Task: estimate the PBE+SOC result for Al₄Sb₃As (space group Amm2).
Answer: calculated minimum direct band gap 0.326 eV

Task: estimate the r²SCAN result for defect chalcopyrite CdAl2Se4 (space group I-4).
Answer: calculated minimum direct band gap 2.705 eV
Measurements on it find a band gap of 3.08 eV (13 K, optical energy gap).

Q: What does HSE06@PBE give for MgO₂ (magnesium dioxide) (space group R3̄m)?
A: The calculated minimum direct band gap is 4.699 eV.
Experiment gives MgO2 (Pa-3) an optical gap of 4.41 eV (nanostructure, UV-Vis absorption).

Q: What does PBE give for BAs (boron monoarsenide) (space group Fmm2) (remark: doubtful: the gap is so narrow that the bands may be crossed or inverted)?
A: The calculated minimum direct band gap is 0.650 eV.
Experimentally, BAs (zinc blende, F-43m) has a smallest direct gap of 4.12 eV (300 K, spectroscopic ellipsometry).

Q: What does PBE give for sodium yttrium selenide (NaYSe₂) (space group R3̄m)?
A: The calculated minimum direct band gap is 2.783 eV.

Task: estimate the PBE result for the (100) surface of MgZnO2 (space group C2/m) (19.3 Å film).
Answer: calculated minimum direct band gap 2.318 eV
In experiments on MgZnO2 (alloy, P63mc), the band gap is 4.5 eV (film).

Q: What does PBE0@PBE give for ZnF2 (space group Pbcn)?
A: The calculated minimum direct band gap is 6.880 eV.
In experiments on ZnF2 (P42/mnm), the band gap is 7.0 eV.

Q: What does optB88-vdW give for B₂NP (space group P4̄m2) (+3% uniaxial strain along [001])?
A: The calculated minimum direct band gap is 0.829 eV.

Task: estimate the LAK result for LuNbO₄ (lutetium orthoniobate) (space group P2₁).
Answer: calculated minimum direct band gap 3.466 eV

Task: estimate the HSE06@PBE result for YOI (space group P4/nmm) (on the lattice of BiOI).
Answer: calculated minimum direct band gap 4.672 eV

Q: What does HSE06@PBE give for Li₄CaB₂O₆ (space group Pnnm) (+3% biaxial strain in the (100) plane, other dimensions held)?
A: The calculated minimum direct band gap is 6.153 eV.

Task: estimate the SCAN result for PbO (space group Pmn21) (on the lattice of SnO).
Answer: calculated minimum direct band gap 1.964 eV
Measurements on unstrained PbO (P4/nmm) find a smallest direct gap of 2.84 eV (300 K, optical absorption).

Task: estimate the HSE06@PBE result for rock-salt calcium monotelluride (space group Fm3̄m).
Answer: calculated minimum direct band gap 3.573 eV

Q: What does PBEsol give for rock-salt BaS (space group Fm-3m) (+1.6% biaxial strain in the (001) plane)?
A: The calculated minimum direct band gap is 2.110 eV.
In experiments on unstrained BaS (NaCl structure, Fm-3m), the smallest direct gap is 3.94 eV (2 K, at X).

Task: estimate the HSE06+D3(BJ)-ATM result for magnesium cadmium zinc oxide (Mg₂CdZnO₄) (space group C2/m) (+1% biaxial strain in the (100) plane).
Answer: calculated minimum direct band gap 2.969 eV

Task: estimate the HSE03 result for TiNiGe half-Heusler.
Answer: calculated minimum direct band gap 1.677 eV

Q: What does r²SCAN give for indium aluminum nitride (InAlN₂) (space group P3m1) (+1.6% biaxial strain in the (0001) plane)?
A: The calculated minimum direct band gap is 1.421 eV.
Measurements on Al0.5In0.5N (alloy, wurtzite, P63mc) find an optical gap of 2.56 eV (film, sputtered on sapphire, degenerate n-type 10^20-10^21 cm-3, Burstein-Moss shifted).

Task: estimate the GW (G0W0 from PBE) result for rock-salt SrTe (space group Fm-3m).
Answer: calculated minimum direct band gap 3.489 eV
Experimentally, it has a smallest direct gap of 3.6 eV (optical spectroscopy).

Q: What does r²SCAN give for gallium scandium nitride (GaScN₂) (space group R3̄m)?
A: The calculated minimum direct band gap is 1.689 eV.

Q: What does r2SCAN+D3(BJ) give for a sheet of TiPBr (space group P3m1) (2 layers)?
A: The calculated minimum direct band gap is 1.045 eV.

Q: What does GW (G0W0 from PBE) give for Na3OCl (space group Pm-3m) (+1.5% biaxial strain in the (001) plane, other dimensions held)?
A: The calculated minimum direct band gap is 4.007 eV.

Q: What does PBEsol give for BeZnSeTe (space group P3m1) (+1.5% biaxial strain in the (0001) plane, other dimensions held)?
A: The calculated minimum direct band gap is 1.218 eV.

Task: estimate the PBE0 result for CuPt-ordered In₂PAs (+0.5% uniaxial strain along [0001]).
Answer: calculated minimum direct band gap 1.216 eV

Q: What does WC give for strontium lead hafnium oxide (Sr₂PbHfO₆) (space group Fm3̄m)?
A: The calculated minimum direct band gap is 2.566 eV.